First-principles data

Crystal, Symmetry, System, measured, Functional, Result
AlCl3, R-3c, -, -, DFT (PBEsol), VRH shear modulus G 34.42 GPa; Young's modulus (Voigt–Reuss–Hill average) 81.02 GPa; second-order elastic constant C11 75.04 GPa; second-order elastic constant C12 9.05 GPa; second-order elastic constant C13 28.45 GPa
CdCa2P2, "Cmc2_1, orthorhombic", -, -, r2SCAN+rVV10, theoretical density 3.61 g cm⁻³; E_compound − E_competing phases -46 meV/atom; atomisation energy per atom 3.66 eV per atom
Li4GeSiS6, Cm, -, -, HSEsol, calculated VBM–CBM gap 3.32 eV
delta′-niobium nitride, "P6_3/mmc, hexagonal", (0001) in-plane biaxial strain of +1%, "NbN (Fm-3m): plasma energy 7.17 eV (film, 295 K, Drude-Lorentz fit to published optical spectra), plasma energy 10.6 eV (film, ellipsometry), plasma energy 8.89 eV (film, Drude-Lorentz fit to a published dielectric function)", DFT (PBEsol), N(E) within ~0.2 eV of E_F 0.217 states/eV per atom; average v_F 4.763 10⁵ m/s; ħω_p (directional average) 3.602 eV; ω_p (basal plane) 3.356 eV; c-axis Drude plasma frequency 4.049 eV; (ρλ)_avg over directions 19.54 10⁻¹⁶ Ω m²